First-principles data

At the r2SCAN level, SrCaN4 (space group C2) shows a C$_{V}$,m at 50 K of 20.4 J/(mol K), a C$_{V}$,m at 100 K of 60.0 J/(mol K), a C$_{V}$,m at 200 K of 103.2 J/(mol K), a C$_{V}$,m at 298 K of 118.8 J/(mol K), a C$_{V}$,m at 600 K of 136.2 J/(mol K) and a C$_{V}$,m at 1000 K of 143.4 J/(mol K).
According to r²SCAN+U, tetragonal BaMn$_{2}$V$_{2}$O$_{8}$ (space group I4$_{1}$/acd, no. 142) has a C$_{V}$,m at 50 K of 46 J/(mol K), a C$_{V}$,m at 100 K of 117 J/(mol K), a C$_{V}$,m at 200 K of 204 J/(mol K), a C$_{V}$,m at 298 K of 248 J/(mol K), a C$_{V}$,m at 600 K of 299 J/(mol K) and a C$_{V}$,m at 1000 K of 315 J/(mol K).
At the r²SCAN+rVV10 level, Mn2PtS6 (space group C2/m) shows a C$_{V}$,m at 50 K of 31.5 J/(mol K), a C$_{V}$,m at 100 K of 92.7 J/(mol K), a C$_{V}$,m at 200 K of 170.1 J/(mol K), a C$_{V}$,m at 298 K of 197.1 J/(mol K), a C$_{V}$,m at 600 K of 216.9 J/(mol K) and a C$_{V}$,m at 1000 K of 221.4 J/(mol K).
According to r²SCAN+U, monoclinic Ca$_{2}$CoSbO$_{6}$ (space group P2$_{1}$/c, no. 14) has a C$_{V}$,m at 50 K of 21 J/(mol K), a C$_{V}$,m at 100 K of 76 J/(mol K), a C$_{V}$,m at 200 K of 157 J/(mol K), a C$_{V}$,m at 298 K of 196 J/(mol K), a C$_{V}$,m at 600 K of 233 J/(mol K) and a C$_{V}$,m at 1000 K of 243 J/(mol K).
At the r2SCAN level, calcite-type GaBO$_{3}$ shows a C$_{V}$,m at 50 K of 4.5 J/(mol K), a C$_{V}$,m at 100 K of 22.0 J/(mol K), a C$_{V}$,m at 200 K of 54.5 J/(mol K), a C$_{V}$,m at 298 K of 75.0 J/(mol K), a C$_{V}$,m at 600 K of 104.5 J/(mol K) and a C$_{V}$,m at 1000 K of 116.0 J/(mol K).
According to r2SCAN, cubic TiFeRhGa (space group F$\bar{4}$3m, no. 216) has a C$_{V}$,m at 50 K of 13.2 J/(mol K), a C$_{V}$,m at 100 K of 49.6 J/(mol K), a C$_{V}$,m at 200 K of 82.0 J/(mol K), a C$_{V}$,m at 298 K of 91.2 J/(mol K), a C$_{V}$,m at 600 K of 97.6 J/(mol K) and a C$_{V}$,m at 1000 K of 98.8 J/(mol K).
According to r2SCAN, hexagonal Ti$_{5}$CuSb$_{3}$ (space group P6$_{3}$/mcm, no. 193) has a C$_{V}$,m at 50 K of 51.3 J/(mol K), a C$_{V}$,m at 100 K of 130.5 J/(mol K), a C$_{V}$,m at 200 K of 192.6 J/(mol K), a C$_{V}$,m at 298 K of 208.8 J/(mol K), a C$_{V}$,m at 600 K of 220.5 J/(mol K) and a C$_{V}$,m at 1000 K of 223.2 J/(mol K).
According to r2SCAN, tetragonal Zr$_{2}$FePdBi$_{2}$ (space group I$\bar{4}$2d, no. 122) has a C$_{V}$,m at 50 K of 48.0 J/(mol K), a C$_{V}$,m at 100 K of 102.0 J/(mol K), a C$_{V}$,m at 200 K of 134.4 J/(mol K), a C$_{V}$,m at 298 K of 142.8 J/(mol K), a C$_{V}$,m at 600 K of 147.6 J/(mol K) and a C$_{V}$,m at 1000 K of 148.8 J/(mol K).
According to r²SCAN+rVV10, tetragonal Ga$_{2}$Se$_{3}$ (space group I4$_{1}$md, no. 109) has a C$_{V}$,m at 50 K of 44.0 J/(mol K), a C$_{V}$,m at 100 K of 80.5 J/(mol K), a C$_{V}$,m at 200 K of 109.5 J/(mol K), a C$_{V}$,m at 298 K of 117.5 J/(mol K), a C$_{V}$,m at 600 K of 123.0 J/(mol K) and a C$_{V}$,m at 1000 K of 124.0 J/(mol K). When Ga2Se3 (cubic zinc blende with disordered cation vacancies, F-43m) is measured, the heat capacity is 120.6 J/(mol K) (powder, 298 K, Tian-Calvet and relaxation calorimetry).
According to r2SCAN, rhombohedral Hf$_{2}$ZrN$_{2}$ (space group R$\bar{3}$m, no. 166) has a C$_{V}$,m at 50 K of 20.5 J/(mol K), a C$_{V}$,m at 100 K of 52.0 J/(mol K), a C$_{V}$,m at 200 K of 87.0 J/(mol K), a C$_{V}$,m at 298 K of 103.5 J/(mol K), a C$_{V}$,m at 600 K of 118.5 J/(mol K) and a C$_{V}$,m at 1000 K of 122.5 J/(mol K).
At the r2SCAN level, Sr2GeO4 (space group Ama2) shows a C$_{V}$,m at 50 K of 35.7 J/(mol K), a C$_{V}$,m at 100 K of 74.9 J/(mol K), a C$_{V}$,m at 200 K of 117.6 J/(mol K), a C$_{V}$,m at 298 K of 139.3 J/(mol K), a C$_{V}$,m at 600 K of 163.1 J/(mol K) and a C$_{V}$,m at 1000 K of 170.1 J/(mol K).
At the r2SCAN level, monoclinic Cu$_{2}$Al$_{6}$O$_{5}$(BO$_{3}$)$_{4}$ (space group Cm, no. 8) shows a C$_{V}$,m at 50 K of 35 J/(mol K), a C$_{V}$,m at 100 K of 125 J/(mol K), a C$_{V}$,m at 200 K of 307 J/(mol K), a C$_{V}$,m at 298 K of 435 J/(mol K), a C$_{V}$,m at 600 K of 609 J/(mol K) and a C$_{V}$,m at 1000 K of 676 J/(mol K).
According to r2SCAN, monoclinic Ba$_{2}$Ca(BO$_{3}$)$_{2}$ (space group C2/m, no. 12) has a C$_{V}$,m at 50 K of 43 J/(mol K), a C$_{V}$,m at 100 K of 100 J/(mol K), a C$_{V}$,m at 200 K of 160 J/(mol K), a C$_{V}$,m at 298 K of 191 J/(mol K), a C$_{V}$,m at 600 K of 240 J/(mol K) and a C$_{V}$,m at 1000 K of 260 J/(mol K).
According to r2SCAN, monoclinic YWN$_{3}$ (space group P2$_{1}$/m, no. 11) has a C$_{V}$,m at 50 K of 16.5 J/(mol K), a C$_{V}$,m at 100 K of 40.0 J/(mol K), a C$_{V}$,m at 200 K of 72.5 J/(mol K), a C$_{V}$,m at 298 K of 91.0 J/(mol K), a C$_{V}$,m at 600 K of 113.0 J/(mol K) and a C$_{V}$,m at 1000 K of 120.0 J/(mol K).
At the r2SCAN level, Rb(HF)(H2PO4) (space group Pna21) shows a C$_{V}$,m at 50 K of 52 J/(mol K), a C$_{V}$,m at 100 K of 80 J/(mol K), a C$_{V}$,m at 200 K of 112 J/(mol K), a C$_{V}$,m at 298 K of 137 J/(mol K), a C$_{V}$,m at 600 K of 188 J/(mol K) and a C$_{V}$,m at 1000 K of 217 J/(mol K).
At the r²SCAN+U level, RbVF4·2H2O (space group C2/c) shows a C$_{V}$,m at 50 K of 48 J/(mol K), a C$_{V}$,m at 100 K of 95 J/(mol K), a C$_{V}$,m at 200 K of 154 J/(mol K), a C$_{V}$,m at 298 K of 187 J/(mol K), a C$_{V}$,m at 600 K of 233 J/(mol K) and a C$_{V}$,m at 1000 K of 258 J/(mol K).